DFT results

beta-Si3N4 in P63/m, Si_N–Ti_Si pair; r2SCAN; (3+/2+) thermodynamic transition level above the valence band edge: 0.82 eV; (2+/+) thermodynamic transition level above the valence band edge: 1.03 eV; (+/0) thermodynamic transition level above the valence band edge: 1.99 eV; (0/2−) thermodynamic transition level above the valence band edge: 3.41 eV
Rb2NaPuOF5 in I4mm; r²SCAN+U; 2p orbital population per O atom (occupied states): 4.7; VBM-referenced center of mass of the occupied O 2p partial DOS: -1.77 eV; 2p orbital population per F atom (occupied states): 5.6; VBM-referenced center of mass of the occupied F 2p partial DOS: -4.05 eV
NdCdPO in R-3m; r2SCAN; density of states effective mass for electrons: 2.8 m_e; effective density of states for electrons at room temperature: 1.2e+20 cm^-3; energy separation to the next conduction band: 0.55 eV; effective mass (holes): 0.50 m_e; hole density-of-states effective mass: 1.2 m_e; effective valence band density of states (300 K): 3.2e+19 cm^-3
K3GdSb2O6 in P-3m1; r2SCAN; magnetisation μ_0M: 0.36 T
B2 SrTe; r²SCAN and r²SCAN+rVV10; highest polar longitudinal optical phonon frequency: 150 cm-1
Co4Ni7Ir in P-1; r2SCAN; elastic tensor component C24: -3.7 GPa; elastic tensor component C25: 45.0 GPa; elastic tensor component C26: 0.0 GPa; elastic tensor component C34: 2.7 GPa; elastic tensor component C35: 11.5 GPa; elastic tensor component C36: 4.6 GPa
Rb2H2S in C2/c; PBEsol (remark: without LO-TO splitting); top zone-centre optical mode: 4003 cm-1
LiLaPd2Ge2 in P-3m1; r2SCAN; ΔH_f: -0.8 eV atom⁻¹
Zr4C3N in Pm-3m; r2SCAN; incompressibility: 241 GPa
GaAl2AsBi2 in P3m1; PBEsol; Hill shear modulus: 24.63 GPa; VRH-averaged elastic modulus E: 63.24 GPa; elastic stiffness c11: 83.46 GPa; elastic stiffness c12: 35.16 GPa; elastic stiffness c13: 24.53 GPa; elastic stiffness c33: 104.2 GPa
Na2CuSbSe4 in I-42m; HSE06; average volume per atom: 29 Å3/atom
Hf6NiSb2 in P-62m; r2SCAN; Drude plasma frequency: 3.3 eV; RMS Fermi speed: 0.39 ×10⁶ m/s; sum of the spin-up and spin-down DOS at the Fermi energy: 0.56 per eV per atom; dimensionless electron–phonon coupling (EPC) strength λ: 0.36; λ_tr: 0.45; phonon energy at which the cumulative transport electron-phonon coupling reaches half its total: 12 meV
LaCuMnSe3 in P21/m; r2SCAN; density of states effective mass for electrons: 0.79 m_e; effective density of states for electrons at room temperature: 1.8e+19 cm^-3; separation between the lowest conduction band and the next one of the same spin: 0.22 eV; effective mass (holes): 1.7 m_e; hole density-of-states effective mass: 3.1 m_e; effective valence band density of states (300 K): 1.4e+20 cm^-3
Nb2Cu in I4/mcm; r2SCAN; average volume per atom: 16 Å3/atom
Heusler NbCo2Al in Fm-3m; LDA; DOS within ~0.4 eV of E_F: 0.764 states/eV per atom; spin polarisation of the electronic states near the Fermi level: -0.93 %; maximum spin magnetic moment on a single atom: 0.780 Bohr magnetons [measured: ordered moment 0.67 μB (for Co)]
SrMg2Cu in Cmcm; r2SCAN; DOS(E_F): 0.53 per eV per atom
AgZnRhF6 in P-31c; r2SCAN; incompressibility: 56 GPa
HfCo2Ir in P4/mmm; r2SCAN; wavelength of the reflectance dip: 720 nm; reflectivity at the bottom of the spectral dip: 53 %
CsMg2Be2As3 in Pmmm; HSE06; calculated band gap E_g: 1.3 eV
Ba2PdGa5 in Cmcm; r2SCAN; ρλ product along the least favorable axis: 83.8 ×10⁻¹⁶ Ω m²
Sc2ZrAl5 in I4/mmm; r2SCAN; T_Curie: 84 K; magnetic transition temperature from mean-field theory (MFT): 133 K; Curie–Weiss θ: 133 K; total magnon bandwidth W_mag: 465 meV
CrPdPt4 in Pmmm; r2SCAN; unscreened plasma frequency: 3.97 eV; RMS Fermi velocity: 2.64 ×10⁵ m/s; ρλ: 9.88 ×10⁻¹⁶ Ω m²; ħω_p,min: 3.39 eV; largest principal plasma frequency: 4.50 eV; ρ_0λ along the best axis: 8.49 ×10⁻¹⁶ Ω m²
Ag2Pu2O7 in C2/m; r²SCAN+U; mean Bader charge on silver atoms: 0.80 e; mean Bader charge on plutonium atoms: 2.65 e; mean Bader charge on oxygen atoms: -0.99 e
TaPd5Ag2 in I4/mmm; r2SCAN; reflectivity for light of wavelength 450 nm: 63 %; reflectivity for light of wavelength 550 nm: 64 %; reflectivity for light of wavelength 633 nm: 62 %; reflectivity for light of wavelength 650 nm: 62 %